Computed values

crystal, symmetry, system, expt., theory, result
Pd5PtIn6, Cmmm, -, -, r2SCAN, energy above hull 31 meV/atom; cohesive energy 3.94 eV/atom; states at Fermi level 0.29 per eV per atom; unenhanced Sommerfeld coefficient 8.2 mJ/(mol K²); density 11.2 g/cm³; formation energy with spin-orbit coupling -0.548 eV/atom
HfTaCr4, F-43m, -, -, r2SCAN, energy above hull 66 meV/atom; cohesive energy 4.65 eV/atom; states at Fermi level 0.52 per eV per atom; unenhanced Sommerfeld coefficient 7.38 mJ/(mol K²); density 11.13 g/cm³; formation energy with spin-orbit coupling 0.059 eV/atom
CuSc6Se5, C2/m, -, -, r2SCAN, energy above hull 2 meV/atom; cohesive energy 4.96 eV/atom; states at Fermi level 0.28 per eV per atom; unenhanced Sommerfeld coefficient 7.9 mJ/(mol K²); density 4.97 g/cm³
cubic indium monotelluride (InTe), "Fm3̄m, no. 225", -, "InTe (I4/mcm): heat capacity 50.68 J/(mol K) (298.15 K, adiabatic calorimetry), standard entropy 105.7 J/(mol K) (298 K)", PET-OMAD-S (machine-learned potential), mean linear thermal expansion coefficient at 300 K 25.68 10⁻⁶/K; mean Grüneisen parameter at 300 K 2.480; heat capacity at constant pressure at 300 K 52.04 J/(mol K); entropy at 298.15 K 99.94 J/(mol K)
orthorhombic Co₅IrSc₆, "Cmmm, no. 65", +3% [001] uniaxial strain, -, PBEsol+DMFT, electronic heat capacity coefficient γ 19.81 mJ/(mol K²)
CuPt-ordered In₂AsSb, -, -, -, PBEsol, lowest optical phonon at the zone centre (negative if imaginary) 35.55 cm⁻¹; mean linear thermal expansion coefficient at 300 K 5.788 10⁻⁶/K; mean Grüneisen parameter at 300 K 0.655; heat capacity at constant pressure at 300 K 96.40 J/(mol K); entropy at 298.15 K 167.00 J/(mol K)
hexagonal GaFe₂, "P6̄2m, no. 189", -, -, r2SCAN, energy above hull 69 meV/atom; cohesive energy 4.11 eV/atom; states at Fermi level 0.34 per eV per atom; unenhanced Sommerfeld coefficient 2.43 mJ/(mol K²); density 7.99 g/cm³
tetragonal Ni₁₅Sb₄As, "P4/mmm, no. 123", -, -, r2SCAN, energy above hull 52 meV/atom; cohesive energy 4.23 eV/atom; states at Fermi level 0.88 per eV per atom; unenhanced Sommerfeld coefficient 41.4 mJ/(mol K²); density 9.72 g/cm³; formation energy with spin-orbit coupling -0.086 eV/atom
PdAg, Pmmn, on the lattice of AuAg, -, PBEsol+DMFT, electronic heat capacity coefficient γ 1.358 mJ/(mol K²)
hexagonal SnIn₃Mg₃, "P6₃/m, no. 176", -, -, r2SCAN, energy above hull 142 meV/atom; cohesive energy 2.24 eV/atom; states at Fermi level 0.45 per eV per atom; unenhanced Sommerfeld coefficient 7.35 mJ/(mol K²); density 5.25 g/cm³; formation energy with spin-orbit coupling -0.018 eV/atom
Sc2Os, I4/mmm, -, -, "r²SCAN, quasi-harmonic to first order, at constant pressure, with the electrons' part, if any", heat capacity at constant pressure at 300 K by r2SCAN 70.8 J/(mol K)
rhombohedral Mn₈Zr₃Hf, "R3m, no. 160", -, -, r2SCAN, energy above hull 35 meV/atom; cohesive energy 4.25 eV/atom; states at Fermi level 0.71 per eV per atom; unenhanced Sommerfeld coefficient 20.0 mJ/(mol K²); density 7.53 g/cm³; formation energy with spin-orbit coupling -0.143 eV/atom